Hf21.5Ta10.1O68.4 glass by r2SCAN+rVV10 (remark: a learned potential made the glass; this method failed its lab check; its conductivities tend to be low) => Allen–Feldman κ at 600 K 0.960 W/(m K)
hexagonal diamond Si [P6_3/mmc], +0.5% uniaxial deformation along [0001] by DFT-LDA (remark: without LO-TO splitting) => maximum zone-center phonon frequency (no LO-TO splitting) 507 cm⁻¹; vs measured: unstrained Si (4-layer polytype, P63/mmc): highest zone-centre phonon = 516 cm⁻¹ (powder, Raman at room temperature)
Ta6V7 [R-3m] by r²SCAN => elastic modulus c11 275 GPa, elastic modulus c12 177 GPa, elastic modulus c13 168 GPa, elastic modulus c33 297 GPa, elastic modulus c44 57.0 GPa, elastic modulus c14 -0.8 GPa
MgCu2GeTe4 [I-42m], (001) surface plane, half a layer of Cu termination above 2 Te, from the bulk band edges by r2SCAN+rVV10 => surface electron affinity (EA) 4.37 eV
Hf2Nb2C3 (hafnium niobium carbide) [R-3m], (0001) surface plane by r²SCAN => surface energy γ 2.59 J/m^2
CuInxSc1−xO2 (x = 0.633) [R-3m], random substitutional alloy by r²SCAN => cell volume per atom 13.3 Å3/atom
Sr4BiTe3 (strontium bismuth telluride) [Pm-3m] by r2SCAN+rVV10 => ΔE_f -1.68 eV/atom
Zr5ZnSb2 (zirconium zinc antimonide) [I4/mcm] by r²SCAN => Zr 4d orbital occupancy per atom 3.3, barycentre of the filled part of the Zr 4d band referenced to the Fermi energy -1.53 eV, Zn 3d orbital occupancy per atom 9.9, barycentre of the filled part of the Zn 3d band referenced to the Fermi energy -6.92 eV, Sb 5s orbital occupancy per atom 1.5, barycentre of the filled part of the Sb 5s band referenced to the Fermi energy -10.17 eV
ZnCuAgGeTe4 [I-4] by HSE => cell volume per atom 29.1 Å3/atom
orthorhombic RuB2 by r²SCAN => ΔE_f -0.31 eV/atom
MgCr2SnSe6 (magnesium chromium tin selenide) [R3], T = 300 K by r²SCAN => lattice thermal conductivity (k_L) 4.4 W/(m K), isotopically pure κ_ph 4.5 W/(m K), polycrystalline lattice thermal conductivity (100 nm grain size) 2.5 W/(m K), thermal diffusivity of the lattice 2.5 mm²/s, C_V/V 1.76 MJ/(m³ K), heat-capacity-weighted mean anharmonic linewidth relative to frequency (%) 1.2
MgCdS2 (magnesium cadmium sulfide) [P4/mmm] by HSE => lowest ω_opt(Γ) (< 0 if imaginary) 82.74 cm⁻¹
CuCdAlTe3 (copper cadmium aluminum telluride) [Cm], T = 300 K by r2SCAN+rVV10 => single-grain lattice thermal conductivity κ_l (a axis, 100 nm grain) 2.1 W/(m K), lattice contribution to the thermal conductivity along b within one grain of size 100 nm 3.5 W/(m K), single-grain lattice thermal conductivity κ_l (c axis, 100 nm grain) 2.1 W/(m K)
FeC4O4 [Ibam], uniaxial ε_[100] = +2%, ε_⊥ = 0 by r2SCAN0 => calculated lowest direct band-gap energy E_dir 4.243 eV
NdPt2 [Fd-3m], (331) surface, ending in Nd over 3 Pt by r²SCAN => E_vac − E_F 3.35 eV
matlockite-type BaHBr by r2SCAN+rVV10 => modulus of elasticity in shear 19 GPa, modulus of elasticity in tension 48 GPa
La4Ni3RuSi4 [P-4m2] by r²SCAN => nearest-neighbour Ni–Si distance 2.36 angstrom, nearest-neighbour Ru–Si distance 2.40 angstrom, nearest-neighbour La–Ni distance 3.01 angstrom
ZrTiO4 (zirconium titanium oxide) [P2/c], vacancy on the Zr sublattice (VZr) by r2SCAN with HSE06 band edges => trap depth E_c − E_t (+3/+4) 3.74 eV, trap level E_t − E_v (0/+3) 1.06 eV, trap depth E_c − E_t (0/+3) 3.69 eV, trap level E_t − E_v (−1/0) 1.49 eV, trap depth E_c − E_t (−1/0) 3.26 eV
KTl2F7 (potassium thallium fluoride) [Cmmm] by r²SCAN => rate of change of the band gap with pressure 60.6 meV/GPa, calculated band gap volume deformation potential -3.52 eV, calculated slope of the minimum direct gap vs. ln(V/V_0) -4.11 eV, B 58.1 GPa
TiN(001) on a MgO(110) substrate by r2SCAN+rVV10 with HSE06 band edges => n-SBH 2.39 eV
BaC2 (barium carbide) [C2/c], at the lattice parameters of SrC2 by HSE => calculated lowest direct band-gap energy E_dir 2.519 eV
CaSnO3 [I4/mcm], on the lattice of SrSnO3 by HSE => average nearest-neighbour interatomic distance 2.158 angstrom, avg. NN distance at the Ca site (8 neighbors) 2.679 angstrom
Ti3O7H2 [C2/m] by r2SCAN+rVV10 (remark: has imaginary modes) => lowest phonon frequency ω_min (imaginary shown as negative) -300 cm⁻¹, maximum phonon frequency 3811 cm⁻¹, maximum ω_LO(Γ) 3809 cm⁻¹
MoTe2 [P63/mmc] by HSE06+D3 => calculated lowest direct bandgap 1.34 eV, calculated band gap with SOC 0.86 eV, density ρ 8.48 g/cm^3, decomposition energy ΔE_d (compound minus competing phases) -120 meV atom⁻¹; vs measured: smallest direct gap = 1.06 eV (spectroscopic ellipsometry), band gap = 1.0 eV (2H), density = 7.78 g/cm³ (hexagonal, powder, theoretical density from lattice constants)
Sr2Rh4PdSb3 (strontium rhodium palladium antimonide) [P-4m2] by r²SCAN => Drude plasma frequency 2.94 eV, RMS Fermi velocity 2.98 ×10⁵ m/s, electrical resistivity times electron MFP 18.1 ×10⁻¹⁶ Ω m², lowest plasma frequency ω_p 2.38 eV, maximum Drude plasma frequency 3.19 eV, product of resistivity and electron mean free path along the most favourable axis 15.4 ×10⁻¹⁶ Ω m²
film of hexagonal Ti2AlC(0001) on cubic Dy2O3(110) by r2SCAN+rVV10 (remark: this method failed a lab check: work of separation) => interfacial work of separation 1.82 J/m^2
MnSbSe4 [P2/m] by r2SCAN+rVV10 => barycentre of the filled part of the Se 4p band referenced to the Fermi energy -3.10 eV
β-GeSe2 [P21/c], Ge on Se's site, site 4e at 0.17 0.02 0.19 by r2SCAN+rVV10 with HSE06 band edges => trap level E_t − E_v (0/+2) 0.42 eV, trap depth E_c − E_t (0/+2) 2.02 eV, trap level E_t − E_v (−2/−1) 1.79 eV, trap depth E_c − E_t (−2/−1) 0.64 eV
Cu2Cs2Te7Se [P2_1] by r²SCAN => electronic contribution to the dielectric constant from r2SCAN 10.97
Sr4Al6O12S [I-43m] by r²SCAN => cell volume per atom 17.3 Å3/atom
Na2CuO4H4 [Pna2_1] by r²SCAN => cell volume per atom 9.0 Å3/atom; vs measured: volume = 9.28 Å³/atom (diffraction)
PN [P1] by HLE16 => calculated lowest direct band-gap energy E_dir 2.612 eV